magnesium silver gallium selenide (MgAgGaSe₃) (Cm, monoclinic)
functional: HSE06
theoretical E_g^dir: 1.332 eV

MgAgInSe3 (Cm), (010) surface, 4.2 Å film
functional: HSE06
theoretical E_g^dir: 2.743 eV

Ag₃VS₃Te (R3m, rhombohedral)
functional: r2SCAN
theoretical E_g^dir: 1.054 eV

SrMg2P2 (P-3m1), +1.6% uniaxial strain along [0001]
functional: HSE06
theoretical E_g^dir: 2.884 eV

GeTiO₃ (P4mm, tetragonal)
functional: r2SCAN
theoretical E_g^dir: 2.920 eV

barium strontium gold arsenide (BaSrAuAs) (F-43m, cubic), in the BaSrAuSb lattice
functional: M06-2X
theoretical E_g^dir: 3.139 eV

ScGe₂BiTe₅ (P3m1, trigonal)
functional: MN12-SX
theoretical E_g^dir: 1.193 eV

yttrium scandium aluminum nitride (Y₂ScAlN₄) (Pmmm, orthorhombic)
functional: PBEsol
theoretical E_g^dir: 0.296 eV

two-layer pseudowollastonite (CaSiO₃), -1.2% uniaxial strain parallel to [001]
functional: PBEsol
theoretical E_g^dir: 4.781 eV

magnesium cadmium mercury telluride (MgCd₃Hg₂Te₆) (P3m1, trigonal)
functional: HISS+SOC
theoretical E_g^dir: 0.878 eV

Ge₄SF₆ (R3, rhombohedral)
functional: r2SCAN+rVV10
theoretical E_g^dir: 3.470 eV

C₂₂H₁₂Te₄ (P-1, triclinic)
functional: LDA
theoretical E_g^dir: 0.943 eV

La₂Si₂O₇ (Fd-3m, cubic)
functional: PBEsol
theoretical E_g^dir: 4.080 eV

zinc blende BP (F-43m, cubic), -2.4% uniaxial strain parallel to [001]
functional: LDA
theoretical E_g^dir: 3.132 eV
experimental value: BP (F-43m): smallest direct gap 4.25 eV (film, photo- and electroreflectance)

barium lutetium oxide (Ba₂Lu₂O₅) (P4/mmm, tetragonal), +3% (001) biaxial strain, out-of-plane dimension fixed
functional: HSE06
theoretical E_g^dir: 3.371 eV

Cu₂SiS₃ (Cmc2₁, orthorhombic), +2% [100] uniaxial strain, lateral dimensions fixed
functional: HSE06
theoretical E_g^dir: 2.780 eV
strain-induced change in total energy: 2.688 meV/atom
axial stress under uniaxial loading (tensile positive): 2.370 GPa
experimental value: unstrained Cu2SiS3 (Cc): band gap 2.56 eV (powder)

barium titanium oxide (BaTi₂O₅) (C2, monoclinic)
functional: LDA
theoretical E_g^dir: 2.680 eV

Li₂MgSiS₄ (I-4, tetragonal), biaxially strained by -2% in the (001) plane
functional: B1WC
theoretical E_g^dir: 4.704 eV

Ga2Al3P4As (Imm2)
functional: RS-DDH
theoretical E_g^dir: 2.260 eV

RbCoC4O4 (I-4)
functional: LAK
theoretical E_g^dir: 4.263 eV

NaCl-type SrO
functional: AM05
theoretical E_g^dir: 3.336 eV
experimental value: smallest direct gap 5.79 eV (NaCl structure, 2 K, at X)

La2ZnPdO6 (R-3)
functional: HSE06
theoretical E_g^dir: 3.173 eV

C₅H₇Br₂N₅ (Pnma, orthorhombic), in the C₅H₇Cl₂N₅ lattice
functional: HSE06+D3
theoretical E_g^dir: 3.606 eV

CaTiGe₂O₇ (C2, monoclinic), biaxially strained by +0.5% in the (001) plane
functional: HSE06
theoretical E_g^dir: 4.997 eV
strain-induced change in total energy: 0.354 meV/atom
half-trace of the in-plane stress tensor (compression negative): 0.975 GPa

lead zirconium oxide (PbZrO₃) (P2₁/m, monoclinic), at a pressure of 4 GPa
functional: HSE06
theoretical E_g^dir: 4.069 eV

BaCaGe4O10 (P1)
functional: r2SCAN
theoretical E_g^dir: 3.127 eV

Mg₃Zn₃S₂Te₃Se (Cm, monoclinic), +2% [010] uniaxial strain, lateral dimensions fixed
functional: N12-SX
theoretical E_g^dir: 2.597 eV

Ca₂Cu₂AsSb (P-6m2, hexagonal), (11-20) slab, film thickness 8.6 Å
functional: HSE06
theoretical E_g^dir: 1.242 eV

Ge₂S₃Se (Pm, monoclinic), biaxially strained by -2% in the (100) plane
functional: mBJ
theoretical E_g^dir: 0.893 eV

SnGeSeTe (R3m, rhombohedral), biaxially strained by -1.5% in the (0001) plane
functional: WC
theoretical E_g^dir: 0.374 eV

lithium oxide (LiO) (P-6m2, hexagonal), at a pressure of 8 GPa
functional: WC
theoretical E_g^dir: 2.376 eV
experimental value: LiO (P63/mmc) at ambient pressure: optical gap 3.0 eV (powder, 295 K, UV/Vis diffuse reflectance)

Al4CO4 (Cmc21), +2.25% uniaxial strain along [001]
functional: optB88-vdW
theoretical E_g^dir: 3.934 eV